Computed values

We ran r2SCAN+rVV10 on BiInSn2 (space group I4/mmm) and found that its bismuth electric field gradient (Vzz) is -11.5 ×10²¹ V/m², its (Vxx − Vyy)/Vzz at the Bi site is 0.00, its magnitude of the Bi quadrupole coupling constant is 117 MHz and its maximum bismuth nuclear quadrupole resonance (NQR) frequency is 19.5 MHz.
When the amorphous ZrO2/Mg3Zn interface is calculated with r2SCAN with HSE06 band edges (remark: a learned potential made the glass; doubtful), the φBp is 4.384 eV.
When CsGeSbTe3 (space group P2_1/m) is calculated with r2SCAN+rVV10, the magnitude of the Ge quadrupole coupling constant is 32.5 MHz, the maximum germanium nuclear quadrupole resonance (NQR) frequency is 5.40 MHz, the antimony electric field gradient (Vzz) is 2.27 ×10²¹ V/m², the (Vxx − Vyy)/Vzz at the Sb site is 0.84, the magnitude of the Sb quadrupole coupling constant is 29.8 MHz and the maximum antimony nuclear quadrupole resonance (NQR) frequency is 8.09 MHz.
We ran DFT-r2SCAN on La4PtSn (space group P2_1/m) and found that its mean atomic volume is 33.4 Å^3/atom.
When magnesium-site lithium (LiMg) (12-fold site) in Mg2Rh (space group P-62m) (1 out of 18) is calculated with BEEF-vdW (remark: doubtful: it includes the strain energy of another functional's geometry), the substitution energy is 0.31 eV.
We ran DFT-r2SCAN on HfNiPtIn (space group F-43m) and found that its imaginary part of the interband dielectric function at 0.5 eV is 51, its imaginary part of the interband dielectric function at 0.75 eV is 53, its imaginary part of the interband dielectric function at 1 eV is 29, its imaginary part of the interband dielectric function at 1.25 eV is 16, its imaginary part of the interband dielectric function at 1.5 eV is 11 and its imaginary part of the interband dielectric function at 2 eV is 14.
We ran DFT-PBEsol on Ag2As2Hf (space group P-3m1) and found that its mean atomic volume is 19.4 Å^3/atom.
We ran r2SCAN and r2SCAN+rVV10 on Ga7Te10 (space group R32) and found that its static εr is 11.8.
When yttrium trifluoride (space group P-3c1) is calculated with DFT-r2SCAN, the me* (DOS) is 15 m0, the 300 K effective density of conduction-band states NC is 1.5e+21 per cm³, the gap to the next-higher conduction band is 0.00 eV, the mh* is 4.1 m0, the m*_DOS,h is 3.9 m0 and the effective valence band density of states (300 K) is 1.9e+20 per cm³.
We ran DFT-r2SCAN on AuHg2GaTe4 (space group I-42m) and found that its wavenumber of the lowest-lying optical phonon at the Brillouin zone centre (negative if imaginary) is 17.26 cm⁻¹.
We ran r2SCAN with HSE06 band edges on oxygen-site chlorine (ClO) in MgO5Te2 (space group Pbcn) (on the 8d position, fractional coordinates 0.19, 0.21, 0.18) and found that its zero-phonon energy for hole capture at a centre of charge -1 is 1.76 eV, its relaxation energy for hole capture in charge state -1 is 0.93 eV, its average phonon energy ⟨ħω⟩ for hole trapping at a defect of charge -1 is 49 meV, its lower limit of the Huang-Rhys parameter for hole capture at q = -1 is 19.0, its classical activation barrier to radiationless hole capture at a centre of charge -1 is 0.19 eV and its emission peak energy for radiative hole capture in charge state -1 is 0.83 eV.
We ran PET-OMat-S+D3(BJ) (machine-learned potential) on C6HBr2N3O6 (space group C2) (at a pressure of 1.5 GPa) and found that its mean atomic volume is 12.6 Å^3/atom. As measured, C6HBr2N3O6 (C2) at ambient pressure has a volume of 14.61 Å³/atom (296 K, diffraction).
We ran DFT-r2SCAN on CsRbPbF6 (space group P312) and found that its energy above the convex hull is 53 meV per atom, its energy of cohesion is 3.65 eV per atom, its ρ is 4.07 g/cm^3 and its ΔEf with SOC is -2.561 eV per atom.
When Mo2Nb2TaW6 (space group Cm) ((100)-plane biaxial strain: -2%) is calculated with DFT-PBEsol, the average DOS within approximately ±0.4 eV of the Fermi level is 0.443 states/eV per atom, the total energy per atom referenced to zero strain is 19.89 meV per atom and the ⟨σ∥⟩ (tension positive) is -10.31 GPa.
We ran DFT-r2SCAN on ordered Ba0.5Sr0.5Ir (space group Amm2) and found that its mean ε2 over 800–2500 nm (interband only, no Drude term) is 15.
We ran DFT-r2SCAN on MoNTa(101) surface (space group P4/nmm) (top layer Ta, then MoN) and found that its work function Φ is 4.64 eV.
When Ce2Se5Zr (space group Pnma) is calculated with DFT-r2SCAN, the effective valence band density of states (300 K) is 4.3e+20 per cm³, the spacing between the uppermost valence band and the next one of like spin is 0.00 eV and the depth of the opposite-spin valence-band top below the VBM is 0.36 eV.
When BaCo2Sn8 (space group Cccm) is calculated with DFT-r2SCAN, the stiffness matrix element C44 is 21.8 GPa, the stiffness matrix element C55 is 32.3 GPa and the stiffness matrix element C66 is 26.4 GPa.
We ran HSE06+BSE on CaClI (space group C2/m) and found that its Eb^exc of the direct-exciton ground state is 1.037 eV, its photon energy of the first optically allowed exciton resonance is 4.526 eV and its index of refraction n at a wavelength of 589 nm accounting for electron-hole attraction is 1.993.
We ran DFT-r2SCAN on GdSiTa (space group P4/nmm) and found that its unscreened Drude plasma frequency ħω_p is 3.70 eV, its smallest principal value of unscreened ħω_p is 1.94 eV, its lowest plasmon energy ħω_pl is 16.31 eV, its fraction of incident sunlight absorbed by an opaque specimen is 51 %, its VLT (10 nm film) is 23 % and its spectral width of the hyperbolic regime is 0.21 eV.
When silver(I) phosphate(112) surface (space group I-42m) (top layer 3 O, then Ag3P, from the bulk band edges) is calculated with DFT-r2SCAN, the surface EA is 5.66 eV.
We ran DFT-r2SCAN on Al8CoHf2 (space group P4/mmm) and found that its ΔEf is -0.43 eV per atom.
We ran r2SCAN+U on rutile molybdenum dioxide (space group P4_2/mnm) and found that its 298 K rms displacement ⟨u_c²⟩^(1/2) of molybdenum atoms is 0.048 Å, its Mo RMS displacement ⊥ c at 298 K is 0.052 Å, its 298 K rms displacement ⟨u_c²⟩^(1/2) of oxygen atoms is 0.064 Å and its O RMS displacement ⊥ c at 298 K is 0.071 Å.
We ran DFT-r2SCAN on Ag3Au2La2 (space group C2/m) and found that its spectral width of the hyperbolic regime is 0.00 eV and its mean ε2 over 800–2500 nm (interband only, no Drude term) is 33.